crystal; symmetry; system; functional; remark; result; measured
tetragonal Ba4Ru3O10; I4/mmm, No. 139; -; r2SCAN; -; "plasma frequency 2.88 eV; rms Fermi velocity 4.78 ×10⁵ m/s; resistivity times mean free path 29.0 ×10⁻¹⁶ Ω m²; lowest plasma frequency 0.38 eV; highest plasma frequency 3.52 eV; resistivity times mean free path along best axis 19.5 ×10⁻¹⁶ Ω m²"; -
Al7NP3As3; R3m; -; MS0; -; computed band gap 0.7 eV; -
monoclinic K2H2MnOF5; P21/m, No. 11; neutral oxygen-site vacancy, supercell size: 44 atoms; revPBE0; not the ground state; "computed gap between filled and empty levels 3.987 eV; net spin moment of the cell 16 μB; largest spin moment on one atom 3.471 μB"; -
trigonal CaYAg2Ge2; P-3m1, No. 164; -; PBEsol; without LO-TO splitting; highest zone-center phonon frequency 204 cm⁻¹; -
monoclinic C4H12F10N2Th2; P21/c, No. 14; -; r2SCAN+rVV10 shifted to the HSE06 gap; -; "refractive index at 589 nm (along b) 1.57; refractive index at 589 nm (at 27° from c) 1.58; refractive index at 589 nm (at 42° from a) 1.58"; -
monoclinic CrSbS2; Pc, No. 7; -; r2SCAN+rVV10; -; net magnetic moment 0.0 μB per atom; -
KNi2O4; P-1; -; HSE06; -; computed band gap 2.1 eV; -
tetragonal BaCa2LaPd; P4/mmm, No. 123; -; r2SCAN; -; "colour CIELAB (L*) 80; colour CIELAB (a*) -1; colour CIELAB (b*) 6; colour CIELAB (C*) 6"; -
BaCo2O4; Pmmn; -; r2SCAN+U; -; "mean Bader charge (Ba) 1.58 e; mean Bader charge (Co) 1.48 e; mean Bader charge (O) -1.13 e"; -
2-MnP4; P-1, No. 2; silicon dopant on a phosphorus site, 2i site at (0.4, 0.3, 0.96), under the growth conditions most favorable for the defect; r2SCAN with HSE06 band edges; -; formation energy with Fermi level in mid gap 0.44 eV; -
tetragonal Fe5IrPt2; I4/mmm, No. 139; -; r2SCAN; -; bulk modulus 211 GPa; -
trigonal CsInThCl6; P-31c, No. 163; -; HSE06; -; computed band gap 4.9 eV; -
MgNb2Ir2; P4/mbm; -; r2SCAN; -; "unscreened plasma energy of free electrons 3.58 eV; least unscreened plasma energy over polarisations 3.38 eV; lowest plasmon 13.60 eV; sunlight absorbed by an opaque piece 43 %; daylight through a 10 nm film 18 %; width of hyperbolic range 0.00 eV"; -
MnPt2; C2/m; -; r2SCAN; -; net magnetic moment 0.0 μB per atom; -
monoclinic MgTiSiO5; Cc, No. 9; T = 600 K; r2SCAN; -; "frequency below which heat is carried in 100 nm grains (50%) 101 cm-1; frequency below which heat is carried in 100 nm grains (90%) 473 cm-1"; -
triclinic C26H30N4S4; P-1, No. 2; -; r2SCAN+rVV10; -; formation energy -0.1 eV per atom; -
tetragonal MnZnGe; I4/mmm, No. 139; -; PBEsol+DMFT; -; "largest lasting moment of a d shell in the paramagnet 2.409 μB; largest instantaneous moment of a d shell 2.857 μB"; -
triclinic Cu6Ga6Te5Se7(01-1) surface; P1, No. 1; -; r2SCAN+rVV10; -; surface energy 0.6 J/m²; -
hexagonal BaMnO3; P63cm, No. 185; -; HSE06; -; "largest atomic moment 2.55 μB; magnetisation 0.00 T; lead of parallel spins over the best other order -107 meV per magnetic atom"; ordered moment = 1.31 μB (for Mn, at 1.7 K, by neutron diffraction, on a powder)
monoclinic Sc6Te2S3; C2/m, No. 12; -; r2SCAN; -; computed band gap 0.0 eV; -
monoclinic AgGaGe2O6; C2/c, No. 15; -; r2SCAN shifted to the HSE06 gap; -; "refractive index at long wavelengths 1.76; electronic permittivity 3.11; refractive index at 589 nm 1.79; birefringence at long wavelengths 0.038; birefringence at 589 nm 0.038; Abbe number 34"; -
baddeleyite-type HfO2; -; pair made of a fluorine dopant on an oxygen site and a nitrogen dopant on an oxygen site; r2SCAN; -; "transition level above valence band (+5/+3) 0.23 eV; transition level above valence band (+3/0) 0.71 eV"; -
rhombohedral Zn2GaCr3Te8; R-3m, No. 166; -; r2SCAN+rVV10; -; "log moment slope with log volume 0.59; hydrostatic bulk modulus 58.9 GPa"; -
tetragonal Co8Pt; I4/mmm, No. 139; -; HSE06; doubtful: the cells may differ in a second way, such as a distortion that only some of them made, so their differences needn't come from the stated change; net magnetic moment 1.8 μB per atom; -
tetragonal BaSm2PtO5; P4/mbm, No. 127; potassium dopant on a barium site; r2SCAN with HSE06 band edges; further charges may be stable; "unpaired electrons (charge 0) 1; unpaired electrons (charge -1) 0.00"; -
Sr3CaPtO6; R-3c; electrons; r2SCAN + SOC; -; "Seebeck coefficient at 900 K (doping 1e+18 per cm³) -854 μV/K; Seebeck coefficient at 900 K (doping 1e+19 per cm³) -656 μV/K; Seebeck coefficient at 900 K (doping 1e+20 per cm³) -457 μV/K; Seebeck coefficient at 900 K (doping 1e+21 per cm³) -257 μV/K"; -
tetragonal CsRbIrCl4Br2; I-4m2, No. 119; (001)-plane biaxial strain: +1.2%; r2SCAN; -; volume 30 Å³ per atom; -
monoclinic ordered BaAu3In0.5Al0.5; C2/m, No. 12; -; r2SCAN; -; "interband ε2 (0.5 eV) 59; interband ε2 (0.75 eV) 45; interband ε2 (1 eV) 48; interband ε2 (1.25 eV) 28; interband ε2 (1.5 eV) 20; interband ε2 (2 eV) 15"; -
rhombohedral RbZn2(BO3)Cl2; R32, No. 155; -; r2SCAN; -; "electron Frohlich coupling 3.12; electron polaron binding 114 meV; electron polaron mass 0.96 m_e; hole Frohlich coupling 7.81; mean longitudinal polar phonon 35 meV"; -
Sc2WB6; P6/mmm; -; r2SCAN; -; "field gradient Vzz (B) -0.50 ×10²¹ V/m²; field gradient's asymmetry (B) 0.58; quadrupole coupling size (B) 0.489 MHz; highest NQR line (B) 0.258 MHz"; -
orthorhombic Mg2HgTe3; Fdd2, No. 43; -; HSE06; -; computed band gap 2.0 eV; -
monoclinic Ba2ZnO3; C2/c, No. 15; free holes; HSE06 + SOC; The holes are so heavy that they may hop rather than move in bands, which the calculation assumes; "Seebeck coefficient at 300 K (doping 1e+18 per cm³) 755 μV/K; Seebeck coefficient at 300 K (doping 1e+19 per cm³) 556 μV/K; Seebeck coefficient at 300 K (doping 1e+20 per cm³) 359 μV/K; Seebeck coefficient at 300 K (doping 1e+21 per cm³) 169 μV/K"; -